Mo2RuAl3 in P63/mmc, cell parameters taken from Nb2RuAl3 / r²SCAN / phonon-induced electrical resistivity parallel to the basal plane at room temperature: 83.18 μΩ·cm / c-axis resistivity due to electron-phonon scattering at room temperature: 66.13 μΩ·cm / electron-phonon mass enhancement parameter λ: 0.638 / electronic MFP λe (T = 300 K): 2.288 nm
Ta2W3Ti2 in R-3m, cell parameters taken from Ta2W3Mo2 / GGA-PBEsol / phonon-induced electrical resistivity parallel to the basal plane at room temperature: 28.16 μΩ·cm / c-axis resistivity due to electron-phonon scattering at room temperature: 27.84 μΩ·cm / electron-phonon mass enhancement parameter λ: 0.870 / electronic MFP λe (T = 300 K): 2.700 nm
Zr2As in P-62m, cell parameters taken from Ti2As / r²SCAN / phonon-induced electrical resistivity parallel to the basal plane at room temperature: 65.35 μΩ·cm / c-axis resistivity due to electron-phonon scattering at room temperature: 98.50 μΩ·cm / electron-phonon mass enhancement parameter λ: 0.423 / electronic MFP λe (T = 300 K): 4.200 nm
SrZn2Ag3 in P6/mmm / r²SCAN / phonon-induced electrical resistivity parallel to the basal plane at room temperature: 12.89 μΩ·cm / c-axis resistivity due to electron-phonon scattering at room temperature: 6.402 μΩ·cm / electron-phonon mass enhancement parameter λ: 0.339 / electronic MFP λe (T = 300 K): 13.71 nm
ScZr4TiSi4 in P4/m / r²SCAN / phonon-induced electrical resistivity parallel to the basal plane at room temperature: 95.92 μΩ·cm / c-axis resistivity due to electron-phonon scattering at room temperature: 67.28 μΩ·cm / electron-phonon mass enhancement parameter λ: 0.451 / electronic MFP λe (T = 300 K): 2.805 nm
ScHfAu4 in P4/mmm / r²SCAN / phonon-induced electrical resistivity parallel to the basal plane at room temperature: 12.18 μΩ·cm / c-axis resistivity due to electron-phonon scattering at room temperature: 119.0 μΩ·cm / electron-phonon mass enhancement parameter λ: 0.194 / electronic MFP λe (T = 300 K): 14.40 nm
LaGeAl in P-6m2 / GGA-PBEsol (remark: doubtful) / phonon-induced electrical resistivity parallel to the basal plane at room temperature: 43.37 μΩ·cm / c-axis resistivity due to electron-phonon scattering at room temperature: 64.93 μΩ·cm / electron-phonon mass enhancement parameter λ: 0.227 / electronic MFP λe (T = 300 K): 15.63 nm; vs measured: LaGeAl (body-centred tetragonal, LaPtSi type, I41md): resistivity 68 μΩ cm (single crystal, 300 K)
TiZrSnC in P-6m2 / r²SCAN / phonon-induced electrical resistivity parallel to the basal plane at room temperature: 13.94 μΩ·cm / c-axis resistivity due to electron-phonon scattering at room temperature: 53.08 μΩ·cm / electron-phonon mass enhancement parameter λ: 0.331 / electronic MFP λe (T = 300 K): 8.120 nm
TiNbIn2 in P4/mmm / r²SCAN / phonon-induced electrical resistivity parallel to the basal plane at room temperature: 15.09 μΩ·cm / c-axis resistivity due to electron-phonon scattering at room temperature: 18.48 μΩ·cm / electron-phonon mass enhancement parameter λ: 0.253 / electronic MFP λe (T = 300 K): 10.04 nm
WRu2Ir in P4/mmm / r²SCAN / phonon-induced electrical resistivity parallel to the basal plane at room temperature: 11.50 μΩ·cm / c-axis resistivity due to electron-phonon scattering at room temperature: 12.05 μΩ·cm / electron-phonon mass enhancement parameter λ: 0.460 / electronic MFP λe (T = 300 K): 8.128 nm
TaCuGe2 in P4/nmm / r²SCAN (remark: doubtful) / phonon-induced electrical resistivity parallel to the basal plane at room temperature: 58.63 μΩ·cm / c-axis resistivity due to electron-phonon scattering at room temperature: 118.9 μΩ·cm / electron-phonon mass enhancement parameter λ: 0.301 / electronic MFP λe (T = 300 K): 6.907 nm
Y3Ir2CuAl3 in P-62m, cell parameters taken from Y3Ni2CuAl3 / r²SCAN / phonon-induced electrical resistivity parallel to the basal plane at room temperature: 51.55 μΩ·cm / c-axis resistivity due to electron-phonon scattering at room temperature: 14.64 μΩ·cm / electron-phonon mass enhancement parameter λ: 0.461 / electronic MFP λe (T = 300 K): 5.740 nm
HfCuGe in P4/nmm / GGA-PBEsol / phonon-induced electrical resistivity parallel to the basal plane at room temperature: 11.56 μΩ·cm / c-axis resistivity due to electron-phonon scattering at room temperature: 13.12 μΩ·cm / electron-phonon mass enhancement parameter λ: 0.234 / electronic MFP λe (T = 300 K): 12.25 nm
ZrP in R3m / GGA-PBEsol (remark: doubtful) / phonon-induced electrical resistivity parallel to the basal plane at room temperature: 25.25 μΩ·cm / c-axis resistivity due to electron-phonon scattering at room temperature: 61.08 μΩ·cm / electron-phonon mass enhancement parameter λ: 0.120 / electronic MFP λe (T = 300 K): 14.31 nm
TaAg in P4/mmm / r²SCAN / phonon-induced electrical resistivity parallel to the basal plane at room temperature: 12.90 μΩ·cm / c-axis resistivity due to electron-phonon scattering at room temperature: 28.06 μΩ·cm / electron-phonon mass enhancement parameter λ: 0.630 / electronic MFP λe (T = 300 K): 4.984 nm
ScZrP2 in P4/mmm / r²SCAN / phonon-induced electrical resistivity parallel to the basal plane at room temperature: 20.95 μΩ·cm / c-axis resistivity due to electron-phonon scattering at room temperature: 15.77 μΩ·cm / electron-phonon mass enhancement parameter λ: 0.384 / electronic MFP λe (T = 300 K): 7.767 nm